Q: What does LDA give for Na2MgSnSe4 [I-4] (remark: doubtful: it relaxed to a cell whose proportions differ from the given one's by over 8%)?
A: The volume is 27 Å³ per atom.

Q: What does r2SCAN give for Pt8Ga2Sb [C2/m]?
A: The volume is 16 Å³ per atom.

Q: What does PBEsol give for Co2Ni3 [C2/m, No. 12]?
A: The volume is 10 Å³ per atom.

Q: What does r2SCAN give for Ga4Ti3O12 [C2/m, No. 12]?
A: The volume is 11 Å³ per atom.

Q: What does PET-OMat-S (machine-learned potential) give for NiCdF6 [R-3, No. 148] (+1% uniaxial strain along [0001])?
A: The volume is 13 Å³ per atom.

Task: estimate the PBEsol result for TaMoSi2 [Pmm2, No. 25].
Answer: volume 15 Å³ per atom

Q: What does SCAN+rVV10 give for Ni2Sn [P4/nmm, No. 129]?
A: The volume is 14 Å³ per atom.

Task: estimate the r2SCAN result for Y2PtZn [P21/m, No. 11].
Answer: volume 23 Å³ per atom

Task: estimate the r2SCAN result for Co3Al2B2 [Cmmm, No. 65].
Answer: volume 10 Å³ per atom

Q: What does r2SCAN+rVV10 give for RbAgHCl3 [C2/m]?
A: The volume is 25 Å³ per atom.

Task: estimate the PBEsol result for L12-ordered CoPt3 (+1% uniaxial strain along [001]).
Answer: volume 14 Å³ per atom
When unstrained CoPt3 (Pm-3m) is measured, the volume is 14.06 Å³/atom (diffraction).

Task: estimate the r2SCAN+rVV10 result for Ag2BiSbTe4 [I-4m2, No. 119].
Answer: volume 28 Å³ per atom

Q: What does LDA give for Ca4BiTe2Br [I4/mmm, No. 139] (at 2 GPa)?
A: The volume is 28 Å³ per atom.

Q: What does r2SCAN+rVV10 give for LiBiSn2Se4 [P2/m, No. 10]?
A: The volume is 25 Å³ per atom.

Task: estimate the r2SCAN result for layered LiCoO2 [R-3m].
Answer: volume 8 Å³ per atom
Experiment gives it a volume of 8.04 Å³/atom (298 K, diffraction).

Task: estimate the MACE-MPA-0 (machine-learned potential) result for EuOH [R-3m, No. 166].
Answer: volume 14 Å³ per atom

Q: What does r2SCAN give for IrF4 [Fdd2, No. 43]?
A: The volume is 13 Å³ per atom.

Q: What does r2SCAN give for FeAl2S4 [I-4]?
A: The volume is 21 Å³ per atom.

Task: estimate the r2SCAN result for CaMgPt2Al2 [P-3m1, No. 164].
Answer: volume 19 Å³ per atom

Task: estimate the PET-MAD-S 1.6 (machine-learned potential) result for TaMoW8 [P-1, No. 2].
Answer: volume 16 Å³ per atom

Task: estimate the r2SCAN+rVV10 result for La2Au2Sb [P4/mbm].
Answer: volume 26 Å³ per atom

Task: estimate the r2SCAN result for a random solid solution of NiZn0.476Sc0.524Sb [F-43m, No. 216].
Answer: volume 18 Å³ per atom

Task: estimate the r2SCAN+rVV10 result for CsSmS2 [P63/mmc, No. 194].
Answer: volume 30 Å³ per atom

Task: estimate the HSE06 result for V2Pd3Au3 [Fmmm, No. 69].
Answer: volume 16 Å³ per atom